Simulation summary

r²SCAN predicts that Ni₁₂Sc₂Si₇ (P3̄, no. 147) has a Re(ε) at 633 nm of 0.19 and an imaginary permittivity ε″ at 633 nm of 19.

r2SCAN with HSE06 band edges predicts that an interstitial H atom in Ba₃NF₃ (P2₁/m, no. 11) has a (+/-) defect level above the top of the valence band of 1.69 eV and a (+/-) defect level below the bottom of the conduction band of 0.59 eV.

rev-vdW-DF2 predicts that S (P2₁/c, no. 14) (uniaxial strain ε = -3.6% along [001]) has a cell volume per atom of 24.4 Å3/atom. In the lab, unstrained S (Fddd) shows a volume of 25.76 Å³/atom (298 K, diffraction).

r2SCAN+rVV10 gives YSb(100)/Ta₂B(211) a work per unit area to separate the interface into two free surfaces of 2.34 J/m2, a shortest film–substrate distance of 2.53 Å and a work function of YSb minus that of Ta₂B of -0.47 eV.